| crystal | space group | system | functional | remark | result | experiment |
|---|---|---|---|---|---|---|
| K2NbO6Ru | R-3 | - | r²SCAN | - | largest atomic moment 1.37 μB; magnetisation 0.00 T; lead of parallel spins over the best other order -245 meV per magnetic atom | - |
| potassium auride | Fm-3m | - | r2SCAN+rVV10 | - | volume 35.3 Å³ per atom | - |
| MnF3 | R3 | - | r2SCAN+U | - | formation energy -2.66 eV per atom | MnF3 (C2/c): formation enthalpy -1071 kJ/mol (298.15 K) |
| Pb2TmSbO6 | R-3 | - | HSE | 4f levels left out | calculated least direct gap 3.98 eV | - |
| SBr3Cl | I-43m | - | r2SCAN+rVV10 | - | calculated least direct gap 2.10 eV | - |
| CeLiNi2P2 | P-3m1 | - | r²SCAN | - | formation energy -1.01 eV per atom | - |
| CuK2NbS4 | Fddd | - | r2SCAN+rVV10 | - | net magnetic moment 0.00 μB per atom | - |
| Na2ZnH4 | Pmn21 | - | HSE | - | calculated band gap 4.94 eV | - |
| rocksalt tin arsenide | - | uniaxial [001] strain of -1% | PBEsol+SOC | - | density of states within about 0.2 eV of the Fermi level 0.309 states/eV per atom; mean Fermi velocity 15.03 10⁵ m/s | - |
| strontium hydride chloride | P4/nmm | - | GGA-PBEsol | - | shear modulus (Hill average) 26.00 GPa; Young's modulus (Hill average) 65.11 GPa; elastic constant C11 82.29 GPa; elastic constant C12 23.17 GPa; elastic constant C13 30.65 GPa; elastic constant C33 61.86 GPa | - |
| xenotime yttrium phosphate | I41/amd | - | HSE | without LO-TO splitting | highest zone-center phonon frequency 1074 cm⁻¹ | highest zone-centre phonon 1056 cm⁻¹ (295 K, micro-Raman) |
| AsBa3N | Pnma | - | r²SCAN | - | formation energy -1.00 eV per atom | - |
| fcc gold | - | +1.5% (110) biaxial strain | r²SCAN | - | resistivity at 300 K 3.1 μΩ cm | unstrained Au (Fm-3m): resistivity 2.4 μΩ cm (300 K) |
| Al2AsSb | P-4m2 | -1% (001) biaxial strain | rSCAN | - | lowest optical phonon at the zone centre (negative if imaginary) 85.45 cm⁻¹ | - |
| Al2SnZr | Pmm2 | uniaxial [100] strain of -1% | WC | - | density of states within about 0.2 eV of the Fermi level 0.410 states/eV per atom; mean Fermi velocity 4.865 10⁵ m/s | - |
| fcc copper | - | at a pressure of 4.5 GPa | r²SCAN | - | electron-phonon coupling constant λ 0.118; electrons' mean free path at 300 K 42.23 nm | Cu (Fm-3m) at ambient pressure: electron–phonon coupling constant 0.13 (average over Fermi surface) |
| CoGeRh2 | I4/mmm | - | GGA-PBEsol | - | net magnetic moment 0.54 μB per atom | - |
| BrH3LiN | Pmn21 | - | HSE | - | calculated least direct gap 5.84 eV | - |
| Cd2MgO6Zn3 | P3m1 | copper at the zinc position (site 2 of 3), 1-in-9 replacement | GGA-PBE | - | net spin moment of the cell 1.096 μB; largest spin moment on one atom 0.584 μB | - |
| beta-mercuric chromate | - | (112)-oriented surface, non-spin-polarized | r2SCAN+rVV10 | - | surface energy 0.38 J/m² | - |
| ScZr2Fe | Cmcm | - | LDA | - | density 6.31 g/cm³; states at Fermi level 1.10 per eV per atom | - |
| CuScZnZr | P4/nmm | - | GGA-PBEsol | - | density 6.37 g/cm³; states at Fermi level 1.23 per eV per atom | - |
| F4PdTl2 | P4/mmm | - | r²SCAN | - | volume 20.6 Å³ per atom | - |
| Zn3F7 | Pmmm | - | r2SCAN+rVV10 | - | least plasma energy over polarisations 0.33 eV | - |